Computed values

According to r²SCAN, Tl2HgSiSe4 (space group I-42m, #121) has a refractive index n⊥ for polarisation normal to c of 2.874 and a n (E ∥ c) of 3.064.
According to r²SCAN and r²SCAN+rVV10, Ba(PF6)2 (space group P-4m2, #115) has a refractive index n⊥ for polarisation normal to c of 1.356 and a n (E ∥ c) of 1.351.
According to r²SCAN, Cu3NbTe3Se (space group R3m, #160) has a refractive index n⊥ for polarisation normal to c of 3.012 and a n (E ∥ c) of 2.908.
According to r²SCAN, CuAlTeS (space group Cc, #9) has a nb of 2.738.
At the r²SCAN level, YBi(PO4)2 (space group I-4m2, #119) shows a refractive index n⊥ for polarisation normal to c of 1.835 and a n (E ∥ c) of 1.952.
According to r²SCAN, YScSi2O7 (space group C2) has a refractive index n for polarisation along θ = 13° from z, φ = 180° from x of 1.754, a nb of 1.803 and a refractive index n for polarisation along θ = 77° from z, φ = 0° from x of 1.823.
At the r²SCAN and r²SCAN+rVV10 level, Cd3SeS2 (space group Fdd2) shows a refractive index na (E ∥ a) of 2.415, a nb of 2.412 and a n (E ∥ c) of 2.416.
At the r²SCAN level, Mg2GaPN4 (space group Pmn21, #31) shows a refractive index na (E ∥ a) of 2.146, a nb of 2.026 and a n (E ∥ c) of 2.090.
According to r²SCAN, ordered Ga0.5Al0.5Se0.5S0.5 (space group P3m1, #156) has a refractive index n⊥ for polarisation normal to c of 2.533 and a n (E ∥ c) of 2.200.
At the r²SCAN level, wurtzite GaN (space group P63mc, #186) shows a refractive index n⊥ for polarisation normal to c of 2.317 and a n (E ∥ c) of 2.352. In the lab, it shows a refractive index of 2.35 (in the basal plane) and a refractive index of 2.4 (at 589 nm, along c).
At the r²SCAN level, BaGa2GeSe6 (space group P1, #1) shows a refractive index n for polarisation along θ = 48° from z, φ = −119° from x of 2.525, a refractive index n for polarisation along θ = 82° from z, φ = 144° from x of 2.547 and a refractive index n for polarisation along θ = 43° from z, φ = 46° from x of 2.637.
At the r²SCAN and r²SCAN+rVV10 level, GaS (space group P-6m2, #187) shows a refractive index n⊥ for polarisation normal to c of 2.531 and a n (E ∥ c) of 2.214. Experiment gives GaS (P63/mmc) a refractive index of 2.715 (at 633 nm). Experiment gives GaS (beta, hexagonal layered, P63/mmc) a refractive index of 2.79 (single crystal, at 570 nm, in the basal plane, 300 K, optical transmission and reflection).